First-principles data

Q: What does WC give for CaLa₂GeO (P4/mmm) (remark: doubtful: it includes the strain energy of another functional's geometry)?
A: The formation enthalpy is -1.58 eV/atom.

Task: estimate the r2SCAN+rVV10 result for Co₃Bi (Pmna).
Answer: formation enthalpy 0.07 eV/atom

Q: What does r2SCAN give for GaNb3(PO4)6 (R3)?
A: The formation enthalpy is -2.56 eV/atom.

Task: estimate the r2SCAN+U result for Sc₂GaTiO₅ (P2₁/m).
Answer: formation enthalpy -3.04 eV/atom

Task: estimate the r2SCAN result for CaMg₂ZnF₈ (Cmmm).
Answer: formation enthalpy -3.58 eV/atom

Task: estimate the LDA result for BaAuO₂ (C2/m).
Answer: formation enthalpy -1.71 eV/atom

Task: estimate the r2SCAN result for YNi₂Al₁₀ (Cmcm).
Answer: formation enthalpy -0.35 eV/atom

In experiments on ScPt (Pm-3m), the formation enthalpy is -209.6 kJ/mol.
Q: What does r2SCAN give for ScPt (Cmcm)?
A: The formation enthalpy is -1.28 eV/atom.

Q: What does PET-OMAD-S (machine-learned potential) give for Zn₂Al (C2/m) (remark: doubtful: it relaxed to a cell whose proportions differ from the given one's by over 8%)?
A: The formation enthalpy is 0.02 eV/atom.

Task: estimate the r2SCAN result for ordered Hg₀.₅Cd₀.₅Se (Pmc2₁).
Answer: formation enthalpy -0.50 eV/atom

Q: What does r2SCAN+rVV10 give for Bi₄InS₇ (Cm)?
A: The formation enthalpy is -0.43 eV/atom.

In experiments on MnAl2O4 (Fd-3m), the formation enthalpy is -2100 kJ/mol (298 K).
Q: What does r2SCAN give for MnAl2O4 spinel (Fd-3m)?
A: The formation enthalpy is -2.93 eV/atom.

Q: What does r2SCAN give for Cr₂NiPd₉ (P4/mmm)?
A: The formation enthalpy is -0.09 eV/atom.

Q: What does r2SCAN give for WVSiGe₃ (Amm2)?
A: The formation enthalpy is -0.06 eV/atom.

Q: What does r2SCAN give for BaPdIn (Pbcm)?
A: The formation enthalpy is -0.65 eV/atom.

Task: estimate the r2SCAN result for KSrHfNbO6 (F-43m).
Answer: formation enthalpy -3.23 eV/atom